Computed values

1. tetragonal nickel hydride (NiH) (P4₂/mmc, No. 131), element: H: PET-OMat, harmonic (on a structure that the potential relaxed and DFT didn't) upper-to-lower edge frequency ratio of the lowest phonon band gap (machine-learning potential, 1 if no gap) 3.1, MLIP zero-point energy E_ZPE 124.4 meV/atom, MLIP vibrational entropy S_vib at 298 K 37.0 J/(mol K), harmonic heat capacity at 298 K by a learned potential 26.6 J/(mol K), H-projected average phonon frequency ⟨ω⟩ (ML potential) 1178 1/cm, one-dimensional root-mean-square displacement of hydrogen at 298 K (MLIP) 0.154 Å
2. CaRe2O6 (Pmc21): a learned potential, harmonic, on a structure that the potential relaxed and DFT didn't upper-to-lower edge frequency ratio of the lowest phonon band gap (machine-learning potential, 1 if no gap) 1.23, MLIP zero-point energy E_ZPE 70.0 meV/atom, MLIP vibrational entropy S_vib at 298 K 164.7 J/(mol K)
3. tetragonal MgNi₂P₂ (I4/mmm, No. 139): a learned potential, harmonic, on a structure that the potential relaxed and DFT didn't upper-to-lower edge frequency ratio of the lowest phonon band gap (machine-learning potential, 1 if no gap) 1.3, MLIP zero-point energy E_ZPE 43.0 meV/atom, MLIP vibrational entropy S_vib at 298 K 134.0 J/(mol K)
4. hexagonal BNi₄Y (P6/mmm, No. 191): PET-MAD, harmonic, on a structure that the potential relaxed and DFT didn't upper-to-lower edge frequency ratio of the lowest phonon band gap (machine-learning potential, 1 if no gap) 1.4, MLIP zero-point energy E_ZPE 45.1 meV/atom, MLIP vibrational entropy S_vib at 298 K 159.6 J/(mol K)
5. rhombohedral Al₃N₅ZnZr (R3m, No. 160): a learned potential, harmonic, on a structure that the potential relaxed and DFT didn't upper-to-lower edge frequency ratio of the lowest phonon band gap (machine-learning potential, 1 if no gap) 1, MLIP zero-point energy E_ZPE 84.8 meV/atom, MLIP vibrational entropy S_vib at 298 K 136 J/(mol K)
6. Gd2BeO4 (P21/c): a learned potential, harmonic, on a structure that the potential relaxed and DFT didn't upper-to-lower edge frequency ratio of the lowest phonon band gap (machine-learning potential, 1 if no gap) 1.05, MLIP zero-point energy E_ZPE 70.8 meV/atom, MLIP vibrational entropy S_vib at 298 K 134.4 J/(mol K)
7. orthorhombic nickel monosilicide (NiSi) (Pmmn, No. 59): PET-MAD, harmonic (on a structure that the potential relaxed and DFT didn't) upper-to-lower edge frequency ratio of the lowest phonon band gap (machine-learning potential, 1 if no gap) 1.11, MLIP zero-point energy E_ZPE 45.9 meV/atom, MLIP vibrational entropy S_vib at 298 K 49.0 J/(mol K), harmonic heat capacity at 298 K by a learned potential 43.8 J/(mol K) [observed: NiSi (Pnma): standard entropy 44.4 J/(mol K) (298 K), heat capacity 45.54 J/(mol K) (298.15 K, adiabatic calorimetry)]
8. Sr2Y5As5 (I4/mmm), element: Sr: a learned potential, harmonic, on a structure that the potential relaxed and DFT didn't upper-to-lower edge frequency ratio of the lowest phonon band gap (machine-learning potential, 1 if no gap) 1, MLIP zero-point energy E_ZPE 26.5 meV/atom, MLIP vibrational entropy S_vib at 298 K 445 J/(mol K), Sr-projected average phonon frequency ⟨ω⟩ (ML potential) 82 1/cm, one-dimensional root-mean-square displacement of strontium at 298 K (MLIP) 0.155 Å
9. rhombohedral Ca₂O₆SrW (R3, No. 146): a learned potential, harmonic, on a structure that the potential relaxed and DFT didn't upper-to-lower edge frequency ratio of the lowest phonon band gap (machine-learning potential, 1 if no gap) 1.1, MLIP zero-point energy E_ZPE 62.3 meV/atom, MLIP vibrational entropy S_vib at 298 K 211 J/(mol K)
10. orthorhombic NbSnTa (Cmcm, No. 63), element: Sn: a learned potential, harmonic, on a structure that the potential relaxed and DFT didn't upper-to-lower edge frequency ratio of the lowest phonon band gap (machine-learning potential, 1 if no gap) 1, MLIP zero-point energy E_ZPE 28.4 meV/atom, MLIP vibrational entropy S_vib at 298 K 103.5 J/(mol K), Sn-projected average phonon frequency ⟨ω⟩ (ML potential) 147 1/cm, one-dimensional root-mean-square displacement of tin at 298 K (MLIP) 0.065 Å
11. orthorhombic AlLiPoTe (I2₁2₁2₁, No. 24): PET-MAD, harmonic, on a structure that the potential relaxed and DFT didn't upper-to-lower edge frequency ratio of the lowest phonon band gap (machine-learning potential, 1 if no gap) 1.12, MLIP zero-point energy E_ZPE 34.2 meV/atom, MLIP vibrational entropy S_vib at 298 K 147.2 J/(mol K)
12. tetragonal BaO₄SrTi (I4mm, No. 107): a learned potential, harmonic, on a structure that the potential relaxed and DFT didn't upper-to-lower edge frequency ratio of the lowest phonon band gap (machine-learning potential, 1 if no gap) 1.12, MLIP zero-point energy E_ZPE 54.5 meV/atom, MLIP vibrational entropy S_vib at 298 K 164.5 J/(mol K) [observed: BaO4SrTi (phase not stated): standard entropy 45.8 cal/(mol K) (298.16 K, equimolar solid solution of Ba2TiO4 and Sr2TiO4, low-temperature calorimetry)]